DFT results

compound & symmetry & theory & remark & bulk-to-shear modulus ratio & v$_l$ [km s⁻¹] & transverse elastic wave velocity v$_t$ [km s⁻¹] & v$_m$ [km s⁻¹] & T$_D$ [K] & minimum lattice thermal conductivity κ$_{min}$ [W/m·K] & expt. \\
\hline
HfTa$_2$Si & Cmcm & DFT-r2SCAN & metallic, and in good metals electrons carry most of the heat & 1.99 & 4.82 & 2.65 & 2.95 & 336 & 0.82 & - \\
Fe$_2$As & P4/nmm & DFT-r2SCAN & metallic, and in good metals electrons carry most of the heat & 3.17 & 4.52 & 2.13 & 2.40 & 296 & 0.84 & Debye temperature = 296 K (polycrystal, calorimetric, low-temperature specific heat) \\
MgPtCuGa & F-43m & DFT-r2SCAN & metallic, and in good metals electrons carry most of the heat & 4.25 & 4.18 & 1.77 & 2.00 & 244 & 0.72 & - \\
La$_3$Ni$_4$ & Immm & DFT-r2SCAN & metallic, and in good metals electrons carry most of the heat & 4.38 & 3.32 & 1.39 & 1.57 & 169 & 0.44 & - \\
Ca$_2$GaSnN & P2$_1$/m & DFT-r2SCAN & metallic, and in good metals electrons carry most of the heat & 1.55 & 4.83 & 2.85 & 3.15 & 333 & 0.74 & - \\
La$_6$RhAl$_2$ & P-62m & DFT-r2SCAN & metallic, and in good metals electrons carry most of the heat & 2.09 & 3.11 & 1.68 & 1.88 & 179 & 0.37 & - \\
Hf$_3$Pt$_4$Sb$_4$ & I-42m & DFT-r2SCAN & - & 2.38 & 4.10 & 2.13 & 2.38 & 249 & 0.58 & - \\
Pr(HF)(BF4)2F & P21/m & DFT-r2SCAN & - & 2.12 & 4.48 & 2.41 & 2.69 & 348 & 0.97 & - \\
FeAsO$_2$Cl & P2$_1$/m & r²SCAN+U & - & 3.43 & 4.71 & 2.16 & 2.43 & 293 & 0.82 & - \\
NiNb$_4$C$_2$S$_4$ & P2/m & DFT-r2SCAN & metallic, and in good metals electrons carry most of the heat & 1.61 & 6.44 & 3.76 & 4.17 & 506 & 1.3 & - \\
Zn$_2$FeWO$_6$ & P1 & r²SCAN+U & - & 2.63 & 5.78 & 2.90 & 3.25 & 437 & 1.3 & - \\
Ba$_6$SeS$_3$Br$_2$ & C2/m & r²SCAN+rVV10 & metallic, and in good metals electrons carry most of the heat & 1.90 & 3.83 & 2.13 & 2.37 & 218 & 0.43 & - \\
DySe$_2$ & P4/nmm & DFT-r2SCAN & metallic, and in good metals electrons carry most of the heat & 2.11 & 4.20 & 2.26 & 2.53 & 265 & 0.60 & - \\
LaY$_3$Sc$_4$O$_{12}$ & Pm & DFT-r2SCAN & - & 2.01 & 7.52 & 4.12 & 4.59 & 588 & 1.6 & - \\
Zn$_2$InSiAs$_4$ & I-42m & DFT-r2SCAN & metallic, and in good metals electrons carry most of the heat & 2.90 & 4.39 & 2.13 & 2.40 & 250 & 0.59 & - \\
C6H6 & Pbca & r²SCAN+rVV10 & - & 2.09 & 3.68 & 1.99 & 2.22 & 315 & 0.97 & - \\
SrY$_2$Ag$_2$Al$_7$ & R-3m & DFT-r2SCAN & metallic, and in good metals electrons carry most of the heat & 1.41 & 5.87 & 3.54 & 3.91 & 429 & 0.97 & - \\
NaPbB5O9 & P21/c & DFT-r2SCAN & - & 1.35 & 4.21 & 2.57 & 2.84 & 379 & 1.0 & - \\
Pb5Al3F19 & I4cm & DFT-r2SCAN & - & 1.89 & 3.31 & 1.84 & 2.05 & 255 & 0.68 & - \\
SrPtCu & Imma & DFT-r2SCAN & metallic, and in good metals electrons carry most of the heat & 2.51 & 3.81 & 1.94 & 2.17 & 242 & 0.60 & - \\
Ni$_4$As$_3$SeS$_4$ & R3 & DFT-r2SCAN & metallic, and in good metals electrons carry most of the heat & 1.63 & 5.55 & 3.22 & 3.58 & 426 & 1.1 & - \\
LaY$_2$Pd$_2$AgIn$_3$ & Amm2 & DFT-r2SCAN & metallic, and in good metals electrons carry most of the heat & 2.53 & 4.02 & 2.05 & 2.29 & 240 & 0.56 & - \\
KBrO$_3$ & R3m & DFT-r2SCAN & - & 1.52 & 3.58 & 2.12 & 2.35 & 272 & 0.66 & - \\
LaBiTe & P4/nmm & r²SCAN+rVV10 & metallic, and in good metals electrons carry most of the heat & 1.76 & 3.51 & 2.00 & 2.22 & 207 & 0.41 & - \\
V$_3$Mn$_4$Ga & Pmmm & DFT-r2SCAN & metallic, and in good metals electrons carry most of the heat & 1.20 & 5.37 & 3.37 & 3.71 & 463 & 1.2 & - \\
Y$_3$IrGa$_3$ & C2/m & DFT-r2SCAN & metallic, and in good metals electrons carry most of the heat & 1.83 & 4.54 & 2.55 & 2.84 & 302 & 0.69 & - \\
Y$_3$SbS & Cmcm & r²SCAN+rVV10 & metallic, and in good metals electrons carry most of the heat & 1.86 & 4.92 & 2.76 & 3.07 & 310 & 0.67 & - \\
ordered Mg$_{0.5}$Zn$_{1.5}$Al & C2/c & DFT-r2SCAN & metallic, and in good metals electrons carry most of the heat & 2.90 & 4.80 & 2.33 & 2.62 & 309 & 0.83 & - \\
YRh6Ga5 & Cmmm & DFT-r2SCAN & metallic, and in good metals electrons carry most of the heat & 3.47 & 5.03 & 2.30 & 2.59 & 316 & 0.90 & - \\
Pr$_2$Co$_2$Al & Immm & DFT-r2SCAN & metallic, and in good metals electrons carry most of the heat & 3.06 & 3.85 & 1.84 & 2.06 & 223 & 0.55 & - \\
LaY$_4$Mg$_5$ & P4/mmm & DFT-r2SCAN & metallic, and in good metals electrons carry most of the heat & 1.90 & 4.40 & 2.45 & 2.73 & 266 & 0.56 & - \\
Li$_3$SrMnN$_3$ & R-3 & DFT-r2SCAN & - & 1.34 & 6.86 & 4.20 & 4.63 & 609 & 1.7 & - \\